DFT results

r2SCAN predicts that ScInC3N6 (Cm) (remark: doubtful) has a harmonic mean of the directional hole effective masses of 1.389 m₀. r2SCAN predicts that epsilon1-tricopper germanide (Pmmn) (300 K) has a median mean free path Λ of thermal energy carriers of 6.3 nm, a median velocity of the phonons responsible for heat conduction of 2.0 km/s and a median relaxation time of heat-carrying phonons of 2.9 ps. PBEsol predicts that Li(Fe) in iron hemiboride (I4/mcm) (sublattice concentration 1/16) has a mean density of states in a window of roughly ±0.4 eV centred on E_F of 0.872 states/eV per atom, a spin polarization P close to the Fermi level of -5.75 %, a total spin magnetic moment of the cell of 23 Bohr magnetons and a max. atomic spin moment m_s of 1.677 Bohr magnetons. HSE06 gives K5HF4 (C2/m) a computed smallest direct band-gap energy E_g,dir of 5.88 eV and a computed electronic band gap E_g with SOC included of 5.35 eV. r²SCAN+rVV10 gives Y6SbTe2Se3 (C2/m) a density of states at the Fermi energy including spin-orbit interaction of 0.39 per eV per atom. N12 predicts that NaAsS2 (C2/c) has a computed lowest direct bandgap of 1.595 eV. Measurements on NaAsS2 (P21/c) find a band gap of 2.23 eV. r2SCAN predicts that SrAg2As2 (P4/nmm) has a Drude plasma energy ħΩ_p of 3.99 eV, a square root of the mean-square Fermi velocity of 6.18 ×10⁵ m/s, a ρ_0 × λ of 21.4 ×10⁻¹⁶ Ω m², a minimum unscreened plasma frequency of 1.93 eV, a largest intraband plasma frequency of 4.69 eV and a ρλ product along the best axis of 15.9 ×10⁻¹⁶ Ω m². DD-RSH-CAM predicts that O vacancy in HfSiO4 (I41/amd) has a zero-phonon transition energy for electron capture by the q = +1 defect of 4.65 eV, an E_rel (e⁻ capture at q = +1) of 1.50 eV, an avg. phonon energy (e⁻ capture at q = +1) of 71 meV, a lower bound on the HR factor for electron capture at charge +1 of 21.1, a classical electron capture barrier ΔE_b (initial charge +1) of 1.66 eV and a vertical emission energy for radiative electron capture by the +1 state of 3.15 eV.